Simulation summary

| crystal | symmetry | system | theory | remark | result | observed |
|---|---|---|---|---|---|---|
| strontium tin molybdenum oxide (Sr2SnMoO6) | P2_1/c | Sn 3d, reference: white tin, in space group 141 | r²SCAN | - | core-electron binding energy (CEBE) measured from the VB top 486.37 eV; core-electron binding energy shift (ΔCEBE) 1.47 eV; initial-state core-level shift 0.40 eV; screening correction to the initial-state core-level shift 1.07 eV | - |
| calcium tin selenide (Ca2Sn2Se5) | Cmc2_1 | - | r2SCAN+rVV10 | - | electron DOS effective mass 0.20 m_0; CB effective density of states at 300 K 2.2e+18 cm^-3; E_CB2 − E_CB1 0.89 eV; hole effective mass 0.88 m_0; valence-band density-of-states effective mass 1.4 m_0; valence band effective density of states Nv at 300 K 4e+19 cm^-3 | - |
| spinel CdIn2O4 | - | - | r²SCAN | - | electronic part of the relative permittivity at the r²SCAN level 4.38 | - |
| yttrium chromium silicide (YCrSi2) | Cmcm | - | r²SCAN | - | Y 4d electron count per atom (filled states) 2.2; mean energy of the filled yttrium 4d states measured from the Fermi level -2.90 eV; Cr 3d electron count per atom (filled states) 5.1; mean energy of the filled chromium 3d states measured from the Fermi level -2.31 eV; Si 3p electron count per atom (filled states) 3.0; mean energy of the filled silicon 3p states measured from the Fermi level -3.92 eV | - |
| Y-Cu-Al compound Y2Cu2Al | P4/mbm | - | r²SCAN | - | aluminum electric field gradient (Vzz) 1.63 ×10²¹ V/m²; aluminum electric field gradient (EFG) asymmetry parameter 0.00; abs(CQ) for Al 5.79 MHz; highest nuclear quadrupole resonance frequency of aluminum 1.74 MHz | - |
| Bi0.125Lu0.875VO4 | I4_1/amd | randomly mixed alloy | r²SCAN | - | E_mix 3.3 meV atom⁻¹; ΔH_mix/[x(1 − x)] 0.179 eV per shared site; ρ 6.29 g/cm^3; relative excess volume V^E/V_Vegard 0.0 % | - |
| HfZrAu | I4mm | - | r²SCAN | - | D(EF) with spin-orbit interaction 0.37 per eV per atom | - |
| AgAlSe2(110)/AgInS2(110) heterojunction, fit 3 | - | - | HSE | this method missed its lab check | valence band lineup (AgAlSe2 measured from AgInS2) 0.16 eV; conduction band lineup (AgAlSe2 measured from AgInS2) 1.01 eV | - |
| Na2Ga2GeO6 | C2/m | magnesium on the sodium site | HSE | further charges may be stable | (+1/0) thermodynamic transition level above the valence band edge 5.08 eV; donor ionization energy (+1/0) 0.07 eV | - |
| thallium calcium bromide (Tl2Ca3Br8) | C2/m | - | a hybrid's calculation of manganese's light (HSE06 ΔSCF on r2SCAN+U's structure, scaled to measurement) | - | Mn²⁺ emission energy 1.992 eV | - |
| Li2SeO4·H2O | P2_1 | hole carriers | HSE06 + spin-orbit coupling | The holes are so heavy that they may hop rather than move in bands, which the calculation assumes | Seebeck coefficient S at T = 600 K and doping concentration 1e+18 cm⁻³ 866 μV/K; Seebeck coefficient S at T = 600 K and doping concentration 1e+19 cm⁻³ 668 μV/K; Seebeck coefficient S at T = 600 K and doping concentration 1e+20 cm⁻³ 470 μV/K; Seebeck coefficient S at T = 600 K and doping concentration 1e+21 cm⁻³ 271 μV/K | - |
| Mn-Co-Al compound MnCo3Al2 | P4/mmm | - | r²SCAN | - | ρ 6.87 g/cm^3; formation energy with respect to competing phases 28 meV atom⁻¹; atomisation energy per atom 4.49 eV per atom; density of states at the Fermi level 0.34 per eV per atom | - |
| Na(110) on C(001) (diamond structure) | - | - | r2SCAN+rVV10 with HSE06 band edges | - | electron barrier height 3.84 eV | - |
| ordered Bi2Te2.5Se0.5 | C2/m | - | r2SCAN+rVV10 | - | volume per atom 35.0 Å^3/atom | - |
| (010) ordered In0.4Al0.6As surface | Cm | 4.1 Å slab | mBEEF | - | surface IP 5.84 eV | - |
| calcium vanadium nitride (Ca2VN3) | C2/c | - | r²SCAN | - | shear modulus 55.2 GPa; Young's modulus 141 GPa; negative ratio of transverse to axial strain 0.27; ρ 3.43 g/cm^3; bulk modulus of elasticity 101 GPa; universal anisotropy index A^U 0.54 | - |
| GeIBr2 | C2/m | at 4 GPa | r2SCAN+D3(BJ) | - | lowest optical phonon frequency at Γ (imaginary shown as negative) 34.28 cm^-1 | - |
| PtIn2GeO6 | R3 | uniaxially strained by +2.4% along [0001] | GGA-PBEsol | - | strain energy per atom 2.022 meV atom⁻¹; axial stress under uniaxial loading (tensile positive) 2.444 GPa | - |
| Sr-Co-Ga compound SrCo2Ga2 | P4/nmm | (100)-oriented surface, 4.2 Å slab | PBEsol+SOC | - | E_surf 0.93 J/m2 | - |
| Ir2MnAl | P4/mmm | - | r²SCAN | - | computed fundamental gap including spin–orbit effects 0.00 eV | - |
| LaPuBr5 | P21/m | - | r2SCAN+rVV10 | - | depth of the other spin channel's band edge below the valence band maximum 3.01 eV; E_CBM(opposite spin) − E_CBM 0.42 eV | - |
| ordered Ba0.25Sr0.75F2 | Pm-3m | terbium on the strontium site, under the most favorable growth conditions for the defect | r2SCAN with HSE06 band edges | further charges may be stable | defect formation energy of the +1 charge state for EF at the valence band edge -6.92 eV; defect formation energy of the -2 charge state for EF at the valence band edge 18.35 eV; defect formation energy of the -3 charge state for EF at the valence band edge 27.41 eV | - |
| cesium copper chloride (Cs2CuCl4) | Pnma | - | r2SCAN+rVV10 and HSE06 | - | wavenumber of the highest-lying longitudinal polar phonon 328 cm^-1 | - |
| Cs2GeP4O13 | P-1 | - | r²SCAN | - | shear modulus 20.6 GPa; Young's modulus 51.1 GPa; negative ratio of transverse to axial strain 0.24; ρ 3.61 g/cm^3; bulk modulus of elasticity 29.2 GPa; universal anisotropy index A^U 2.4 | density = 3.66 g/cm³ (triclinic, single crystal, 298 K, calculated from X-ray cell, single-crystal X-ray diffraction) |
| yttrium platinum germanide (Y2PtGe) | Amm2 | - | r²SCAN | - | net spin moment 0.00 μB/atom | - |
| BaSr2AsN | P4/mmm | - | r2SCAN+rVV10 | - | volume-normalized absorption cross section of a small nanosphere in water (400–700 nm) 8.5 μm²/μm³; volume-normalized absorption cross section of a small nanosphere in water (700–1350 nm) 1.5 μm²/μm³ | - |
| L21 MnCo2Ge | - | aluminum on the manganese site, 25% Al substitution | GGA-PBEsol | - | DOS near EF (about ±0.4 eV) 0.387 states/eV per atom; electron spin polarization in an energy window around EF 49.19 %; total spin magnetic moment of the cell 16.01 Bohr magnetons; maximum site-projected spin moment 2.978 Bohr magnetons | - |
| barium lanthanum platinum telluride (BaLaPtTe3) | Cmcm | - | HSE | - | computed fundamental gap including spin–orbit effects 0.00 eV | - |
| niobium germanide (Nb5Ge) | Cmmm | (110)-oriented surface | LDA | - | vacuum work function 4.54 eV | - |
| lead tin sulfide (PbSnS2) | P2_1/c | two-dimensional structure, 3 layers thick | HISS | - | surface IP 4.86 eV | - |
| SrGa2SiO6 | C2/c | hole carriers | HSE06 + spin-orbit coupling | - | Seebeck coefficient S at T = 600 K and doping concentration 1e+18 cm⁻³ 709 μV/K; Seebeck coefficient S at T = 600 K and doping concentration 1e+19 cm⁻³ 511 μV/K; Seebeck coefficient S at T = 600 K and doping concentration 1e+20 cm⁻³ 315 μV/K; Seebeck coefficient S at T = 600 K and doping concentration 1e+21 cm⁻³ 136 μV/K | - |
| La-Co-Ga compound La2CoGa | P2_1/m | - | r²SCAN | - | elastic stiffness C11 61.4 GPa; elastic stiffness C12 30.9 GPa; elastic stiffness C13 34.9 GPa; elastic stiffness C22 62.0 GPa; elastic stiffness C23 34.0 GPa; elastic stiffness C33 81.6 GPa | - |